Simulation summary

At the r²SCAN level, orthorhombic HoAlO$_{3}$ shows a maximum phonon wavenumber of 763 cm⁻¹, a highest LO phonon frequency at Γ of 763 cm⁻¹, a mean vibrational frequency of 402 cm⁻¹, a Debye temperature from the first moment of the phonon density of states of 771 K, a largest phonon band gap of 33 cm⁻¹ and a zero-point energy correction of 74.8 meV per atom.
According to r²SCAN, cubic Dy$_{4}$CrGa$_{12}$ (space group Im-3m, cubic) has a maximum phonon wavenumber of 243 cm⁻¹, a mean vibrational frequency of 132 cm⁻¹, a Debye temperature from the first moment of the phonon density of states of 254 K, a largest phonon band gap of 55 cm⁻¹, a zero-point energy correction of 24.6 meV per atom and a c$_{v}$ at 298 K of 0.265 J/g·K.
At the r2SCAN+U level, tetragonal Zn$_{3}$CoFe$_{8}$O$_{16}$ (space group P-4m2, tetragonal) shows a maximum phonon wavenumber of 663 cm⁻¹, a mean vibrational frequency of 352 cm⁻¹, a Debye temperature from the first moment of the phonon density of states of 675 K, a largest phonon band gap of 0 cm⁻¹, a zero-point energy correction of 65.4 meV per atom and a c$_{v}$ at 298 K of 0.565 J/g·K.
According to r2SCAN+rVV10, monoclinic KFeSe$_{2}$ (space group C2/c, monoclinic) has a maximum phonon wavenumber of 312 cm⁻¹, a mean vibrational frequency of 142 cm⁻¹, a Debye temperature from the first moment of the phonon density of states of 273 K, a largest phonon band gap of 16 cm⁻¹, a zero-point energy correction of 26.5 meV per atom and a c$_{v}$ at 298 K of 0.375 J/g·K.
According to r²SCAN, monoclinic K$_{3}$Rh(C$_{2}$O$_{4}$)$_{2}$Cl$_{2}$·4H$_{2}$O (space group C2/m, monoclinic) has a maximum phonon wavenumber of 3730 cm⁻¹, a highest LO phonon frequency at Γ of 3730 cm⁻¹, a mean vibrational frequency of 781 cm⁻¹, a Debye temperature from the first moment of the phonon density of states of 1498 K, a largest phonon band gap of 1852 cm⁻¹ and a zero-point energy correction of 145.2 meV per atom.
According to r2SCAN+rVV10, cubic ordered Cd$_{0.875}$Zn$_{0.125}$Te (space group F-43m, cubic) has a maximum phonon wavenumber of 174 cm⁻¹, a highest LO phonon frequency at Γ of 174 cm⁻¹, a mean vibrational frequency of 104 cm⁻¹, a Debye temperature from the first moment of the phonon density of states of 200 K, a largest phonon band gap of 7 cm⁻¹ and a zero-point energy correction of 19.3 meV per atom.
According to r²SCAN, MgHfWO6 (space group P42nm) has a maximum phonon wavenumber of 883 cm⁻¹, a mean vibrational frequency of 379 cm⁻¹, a Debye temperature from the first moment of the phonon density of states of 727 K, a largest phonon band gap of 67 cm⁻¹, a zero-point energy correction of 70.5 meV per atom and a c$_{v}$ at 298 K of 0.346 J/g·K.
At the r²SCAN level, orthorhombic Y$_{2}$HfO$_{5}$ (space group Cmcm, orthorhombic) shows a maximum phonon wavenumber of 771 cm⁻¹, a highest LO phonon frequency at Γ of 771 cm⁻¹, a mean vibrational frequency of 334 cm⁻¹, a Debye temperature from the first moment of the phonon density of states of 640 K, a largest phonon band gap of 13 cm⁻¹ and a zero-point energy correction of 62.0 meV per atom.
At the r²SCAN level, hexagonal Eu$_{7}$Cl$_{2}$F$_{12}$ (space group P-6, hexagonal) shows a maximum phonon wavenumber of 379 cm⁻¹, a highest LO phonon frequency at Γ of 379 cm⁻¹, a mean vibrational frequency of 192 cm⁻¹, a Debye temperature from the first moment of the phonon density of states of 368 K, a largest phonon band gap of 0 cm⁻¹ and a zero-point energy correction of 35.6 meV per atom.
At the r²SCAN level, HgZnO2 (space group I-42d) (remark: has imaginary modes; may be too low, without LO-TO splitting) shows a maximum phonon wavenumber of 533 cm⁻¹.
According to r²SCAN, orthorhombic Gd$_{4}$GeO$_{8}$ (space group Pnma, orthorhombic) has a maximum phonon wavenumber of 769 cm⁻¹, a mean vibrational frequency of 322 cm⁻¹, a Debye temperature from the first moment of the phonon density of states of 618 K, a largest phonon band gap of 73 cm⁻¹, a zero-point energy correction of 59.9 meV per atom and a c$_{v}$ at 298 K of 0.311 J/g·K.
According to r²SCAN, tetragonal LuCoGa$_{5}$ (space group P4/mmm, tetragonal) has a maximum phonon wavenumber of 268 cm⁻¹, a mean vibrational frequency of 155 cm⁻¹, a Debye temperature from the first moment of the phonon density of states of 297 K, a largest phonon band gap of 0 cm⁻¹, a zero-point energy correction of 28.8 meV per atom and a c$_{v}$ at 298 K of 0.284 J/g·K. In the lab, it shows a Debye temperature of 344 K (calorimetric, T^3 term of heat capacity from earlier work).
According to r²SCAN, tetragonal Ta$_{3}$W (space group P4/mmm, tetragonal) has a maximum phonon wavenumber of 187 cm⁻¹, a mean vibrational frequency of 132 cm⁻¹, a Debye temperature from the first moment of the phonon density of states of 253 K, a largest phonon band gap of 0 cm⁻¹, a zero-point energy correction of 24.5 meV per atom and a c$_{v}$ at 298 K of 0.132 J/g·K.
According to r²SCAN, tetragonal Rh$_{2}$VSn (space group I4/mmm, tetragonal) has a maximum phonon wavenumber of 257 cm⁻¹, a mean vibrational frequency of 161 cm⁻¹, a Debye temperature from the first moment of the phonon density of states of 309 K, a largest phonon band gap of 0 cm⁻¹, a zero-point energy correction of 29.9 meV per atom and a c$_{v}$ at 298 K of 0.252 J/g·K.
At the r²SCAN level, tetragonal Rb$_{3}$Ta(O$_{2}$)$_{4}$ (space group I-42m, tetragonal) shows a maximum phonon wavenumber of 901 cm⁻¹, a mean vibrational frequency of 308 cm⁻¹, a Debye temperature from the first moment of the phonon density of states of 590 K, a largest phonon band gap of 299 cm⁻¹, a zero-point energy correction of 57.2 meV per atom and a c$_{v}$ at 298 K of 0.423 J/g·K.
According to r²SCAN, orthorhombic Sc$_{2}$W$_{3}$O$_{12}$ has a maximum phonon wavenumber of 1031 cm⁻¹, a mean vibrational frequency of 384 cm⁻¹, a Debye temperature from the first moment of the phonon density of states of 736 K, a largest phonon band gap of 400 cm⁻¹, a zero-point energy correction of 71.3 meV per atom and a c$_{v}$ at 298 K of 0.377 J/g·K.
According to r²SCAN, Na2Tl2B10O17 (space group C2/c) has a maximum phonon wavenumber of 1509 cm⁻¹, a highest LO phonon frequency at Γ of 1498 cm⁻¹, a mean vibrational frequency of 617 cm⁻¹, a Debye temperature from the first moment of the phonon density of states of 1184 K, a largest phonon band gap of 105 cm⁻¹ and a zero-point energy correction of 114.8 meV per atom.
According to r²SCAN, monoclinic SrAgF$_{4}$ (space group C2/m, monoclinic) has a maximum phonon wavenumber of 469 cm⁻¹, a highest LO phonon frequency at Γ of 469 cm⁻¹, a mean vibrational frequency of 219 cm⁻¹, a Debye temperature from the first moment of the phonon density of states of 421 K, a largest phonon band gap of 17 cm⁻¹ and a zero-point energy correction of 40.8 meV per atom.
At the r2SCAN+rVV10 level, rhombohedral Eu$_{3}$As$_{2}$S$_{8}$ (space group R-3c, rhombohedral) (remark: may be too low, without LO-TO splitting) shows a maximum phonon wavenumber of 415 cm⁻¹.
At the r2SCAN+rVV10 level, Cs5Nb2S4Cl9 (space group Immm) shows a maximum phonon wavenumber of 601 cm⁻¹, a mean vibrational frequency of 164 cm⁻¹, a Debye temperature from the first moment of the phonon density of states of 315 K, a largest phonon band gap of 231 cm⁻¹, a zero-point energy correction of 30.6 meV per atom and a c$_{v}$ at 298 K of 0.358 J/g·K.
According to r²SCAN, monoclinic Mg$_{2}$Mn$_{3}$ScS$_{8}$ (space group C2/m, monoclinic) (remark: has imaginary modes; may be too low, without LO-TO splitting) has a maximum phonon wavenumber of 382 cm⁻¹.
At the r²SCAN level, triclinic NaC$_{4}$N$_{3}$ (space group P-1, triclinic) shows a maximum phonon wavenumber of 2305 cm⁻¹, a highest LO phonon frequency at Γ of 2305 cm⁻¹, a mean vibrational frequency of 625 cm⁻¹, a Debye temperature from the first moment of the phonon density of states of 1199 K, a largest phonon band gap of 924 cm⁻¹ and a zero-point energy correction of 116.2 meV per atom.
According to r²SCAN, orthorhombic LaRhSi$_{2}$ (space group Cmcm, orthorhombic) has a maximum phonon wavenumber of 361 cm⁻¹, a mean vibrational frequency of 191 cm⁻¹, a Debye temperature from the first moment of the phonon density of states of 366 K, a largest phonon band gap of 0 cm⁻¹, a zero-point energy correction of 35.5 meV per atom and a c$_{v}$ at 298 K of 0.308 J/g·K.
At the r²SCAN level, cubic TiMnRhSi (space group F-43m, cubic) shows a maximum phonon wavenumber of 429 cm⁻¹, a highest LO phonon frequency at Γ of 399 cm⁻¹, a mean vibrational frequency of 258 cm⁻¹, a Debye temperature from the first moment of the phonon density of states of 495 K, a largest phonon band gap of 18 cm⁻¹ and a zero-point energy correction of 48.0 meV per atom.